Simulation summary

GaAl3BAs5 in No. 160, -0.75% biaxial strain in the (0001) plane; hybrid DFT (HSE06); strain normal to the (0001) plane: 0.341 %
Ca2V3O8 in No. 12; hybrid DFT (HSE06) (remark: with a line 92% as strong at 204 cm⁻¹); frequency of the strongest infrared line in HSE06: 569 cm⁻¹
double perovskite Cs2NaYbCl6, +1.2% biaxial strain in the (001) plane; hybrid DFT (HSE06); electron effective mass: 0.38 electron masses
Nb2VTe4 in No. 12; DFT (r2SCAN); resistivity times mean free path along worst axis: 107 ×10⁻¹⁶ Ω m²
Y6Si2Se3S in No. 12; DFT (r2SCAN); electrons per atom (filled shells, Y 4d): 2.0; electrons per atom (filled shells, Si 3p): 3.2; band centre from the Fermi level (filled shells, Si 3p): -1.93 eV; electrons per atom (filled shells, Se 4p): 4.7; band centre from the Fermi level (filled shells, Se 4p): -4.62 eV; electrons per atom (filled shells, S 3p): 4.7
EuTi(BO3)2 in R-3; DFT (r2SCAN); mean Bader charge (Eu): 1.83 e; mean Bader charge (Ti): 2.36 e; mean Bader charge (B): 2.42 e; mean Bader charge (O): -1.50 e
BiCuS2 in Pnma, at 300 K; r²SCAN+rVV10; cubic forces at classical thermal displacements percent of harmonic: 22; four phonon percent of heat carrying phonons scattering: 16; tunnelling percent of conductivity: 4
CuGeSiP3 in Cm, electrons; HSE06 + SOC; highest power factor over relaxation time (with a coefficient of at least 100 microvolt per K, 300 K): 12 ×10¹⁰ W/(m K² s); highest power factor over relaxation time (with a coefficient of at least 100 microvolt per K, 600 K): 39 ×10¹⁰ W/(m K² s)
Hf4CO in I41md; DFT (r2SCAN); states at the Fermi level: 0.29 per eV per atom
CsRbNbI6 in No. 216; DFT (r2SCAN); theoretical band gap: 0.00 eV
ZnGa3ON3 in No. 1, manganese at the zinc position (MnZn), site 1a at 0.49 0.5 0.5, in equilibrium with the phases into which the crystal would decompose; r²SCAN with HSE06 band edges; formation energy with Fermi level in mid gap: 0.29 eV
SrPdAs in No. 194; DFT (r2SCAN); interband ε2 (3 eV): 5.7; interband ε2 (5 eV): 4.6
HgF2 in Pnma; hybrid DFT (HSE06); volume: 13.9 Å³ per atom; vs experimental value: HgF2 (Fm-3m): volume 14.17 Å³/atom (diffraction)
LiCo(PO4)F in No. 2; hybrid DFT (HSE06); theoretical least direct gap: 2.90 eV
bcc chromium, dilute-limit Se incorporation; DFT (r2SCAN) (remark: it replaces Cr); heat of solution from its element: 1.57 eV; heat of solution at saturation: 3.01 eV; change of volume: 1.5 Å³ per solute atom; solute moment: 0.1 μB
CaAgAsO4 in No. 63, electron carriers; HSE06 + SOC; Seebeck coefficient at 900 K (doping 1e+18 per cm³): -516 μV/K; Seebeck coefficient at 900 K (doping 1e+19 per cm³): -320 μV/K; Seebeck coefficient at 900 K (doping 1e+20 per cm³): -142 μV/K
Y5Ni2Si in I4/mcm; DFT (r2SCAN); mean Bader basin volume (Y): 18.6 Å³; mean Bader basin volume (Ni): 26.7 Å³; mean Bader basin volume (Si): 37.0 Å³
ScGa in Pm-3m; r²SCAN+rVV10; shear modulus: 37 GPa; Young's modulus: 97 GPa
Sc3Zn4Ga2 in No. 12; DFT (r2SCAN); states at the Fermi level: 0.46 per eV per atom
TlAgTeO3 in No. 45; DFT (r2SCAN) (remark: signs depend on the cell's orientation); second-harmonic coefficient (d31): 7.97 pm/V; second-harmonic coefficient (d33): -4.39 pm/V; second-harmonic coefficient (d32): 2.00 pm/V
La5Pd2O12 in No. 12; hybrid DFT (HSE06); theoretical least direct gap: 0.37 eV
Ir2CoNi in No. 12; hybrid DFT (HSE06); lowest optical phonon at the zone centre (negative if imaginary): 117.9 cm⁻¹
Cr2N (dichromium nitride) in No. 162; MACE-MPA-0 (a learned potential that was trained on PBE), at its own relaxed structure and not DFT's; formation energy: -0.39 eV per atom; vs experimental value: formation enthalpy -131.8 kJ/mol (298.15 K)
CsGaZrBr6 in No. 163; r²SCAN+rVV10; hole mass (in the ab plane): 10 m_e